Computed values

Q: What does GW (G₀W₀@HSE06) give for B4 Dy1 Mo1 (space group Pbam) (remark: 4f levels left out)?
A: The calculated electronic band gap is 0.5 eV.

Task: estimate the PBEsol result for stannite Cu₂CdGeSe₄.
Answer: calculated electronic band gap 0.0 eV
In the lab, it shows an optical gap of 1.2 eV (taken as a direct gap, at 300 K, from a Tauc plot of absorption, on a single crystal).

Q: What does HSE06 give for Br6 Li2 Na1 P1 (space group R3̄)?
A: The calculated electronic band gap is 3.6 eV.

Q: What does HSE06 give for Ce4 Se3 Zn1 (space group Pm3̄m)?
A: The calculated electronic band gap is 0.0 eV.

Q: What does HSE06 give for AgPd(IO3)3 (space group P-1) (remark: it relaxed far from the starting structure)?
A: The calculated electronic band gap is 3.5 eV.

Q: What does r²SCAN give for Y3MgZn2 (space group P4/mmm)?
A: The calculated electronic band gap is 0.0 eV.

Task: estimate the r²SCAN result for C5 Mo1 Si2 W2 (space group P3m1).
Answer: calculated electronic band gap 0.0 eV

Q: What does HSE06 give for Cs2MgH4 (space group I4/mmm) (+0.8% uniaxial strain along [100])?
A: The calculated electronic band gap is 3.9 eV.

Q: What does HISS give for the (110) surface of YAg2In (space group Fm-3m) (7.3 Å film)?
A: The calculated electronic band gap is 0.0 eV.

Task: estimate the HSE06+D3 result for Al2 Se4 Zn1 (space group R3̄m) (under biaxial strain of +1% in the (0001) plane).
Answer: calculated electronic band gap 1.9 eV
When unstrained Al2 Se4 Zn1 (I-4) is measured, the band gap is 3.52 eV (13 K, optical energy gap).

Task: estimate the r²SCAN result for Gd1 Na1 O8 Se2 (space group P1̄).
Answer: calculated electronic band gap 4.4 eV

Q: What does HSE06 give for Br7 I1 Zr3 (space group P3m1)?
A: The calculated electronic band gap is 1.4 eV.

Q: What does HSE06 give for As1 Cs2 S5 (space group P1̄)?
A: The calculated electronic band gap is 2.9 eV.

Task: estimate the PBEsol result for LuF3 (space group P63/m).
Answer: calculated electronic band gap 7.8 eV

Q: What does r²SCAN+rVV10 give for Ca2 Pa1 S6 Tl3 (space group C2/m)?
A: The calculated electronic band gap is 1.8 eV.

Task: estimate the r²SCAN result for Ge1 Ni2 Rh2 Si1 (space group Pmc2₁).
Answer: calculated electronic band gap 0.0 eV